Formula  Symmetry  System  Functional  Calculated band gap [eV]  measured
LiGaO₂  I4₁/amd, tetragonal  -  HSE06  5.25  LiGaO2 (Pna21): band gap = 5.2 eV
SrO  P6₃/mmc, hexagonal  -  r²SCAN+rVV10  3.94  SrO (Fm-3m): band gap = 6.0 eV
Mg₂ZnBN₃  P6₃/mmc, hexagonal  -  r²SCAN+rVV10  1.28  -
CsCl-type RuAl  -  ε = +1.6% along [110], all other strain components zero  PW91  0.00  unstrained RuAl (Pm-3m): band gap = 0 eV (metallic, no gap)
Rb₃Co₂H₉  R3m, rhombohedral  -  HSE06  3.96  -
Lu₂Sc₂Co  Pbcm, orthorhombic  -  PBEsol  0.00  -
Yb₂Al₃Sn₃  Cmmm, orthorhombic  -  r2SCAN  0.00  -
Pb₄Al₂O₇  P3̄m1, trigonal  -  G0W0 with spin-orbit coupling  3.71  -
Na₆ZnGe₂  C2/m, monoclinic  -  r2SCAN  0.00  -
Na₂ZrCl₆  P2₁/c, monoclinic  -  r²SCAN+rVV10  3.98  -
Ca5MgTi6O18  P3  -  HSE06  4.57  -
LiCuS  P4/nmm, tetragonal  -  HSE06  2.47  LiCuS (phase not stated): optical gap = 2.0 eV (indirect transition assumed, sputtered film, optical transmission and reflection)
TaNbN₂  Pmm2, orthorhombic  -  PBE  0.00  -
half-Heusler LiZnAs  F4̄3m, cubic  -  PBEsol+D3  0.89  band gap = 1.5 eV (direct)
Ag₂InAlSe₄  I4̄, tetragonal  -  DD-r²SCANH with spin-orbit coupling  1.84  -
B6As  R-3m  -  HSE06  3.40  band gap = 3.2 eV
In₂PS  P2/m, monoclinic  -  r2SCAN  1.10  -
TiSnO₃  R3̄, rhombohedral  -  HSE06  2.51  band gap = 1.82 eV (powder, diffuse reflectance)
Ag2SbF6  F-43m  no spin  r2SCAN  2.79  -
CsCl-type CsBr  -  -  LDA  4.50  band gap = 7.3 eV (CsCl type, mostly low-temperature values)
AlBN₂  R3m, rhombohedral  -  PBEsol  3.01  -
t-ZrO₂  -  -  HSE06@PBE  6.09  band gap = 5.8 eV (tetragonal)
WMoS₄  -  ultrathin sheet, -2% uniaxial strain along the shortest lattice vector  HSE06@PBE  2.43  -
In5Te6Cl3  Pm  -  DD-r²SCANH with spin-orbit coupling  1.84  -
Li₂YCu₂Si₂  P6₃/mmc, hexagonal  -  r2SCAN  0.00  -
TiCoCuAl  P4mm, tetragonal  -  PBE  0.00  -
BAlP₂  P3m1, trigonal  -  PBE0@PBE  1.73  -
CsLi2TaS4  I-42m  -  HSE06  3.43  -
PtAl₃  P6̄m2, hexagonal  -  r2SCAN  0.00  -
MoPo2Se2  P-6m2  -  r²SCAN+rVV10  0.00  -
YZrNi₂  Pmmn, orthorhombic  -  r2SCAN  0.00  -
Ba₄Cl₅F₃  P4̄3m, cubic  -  PBE0@PBE  7.62  -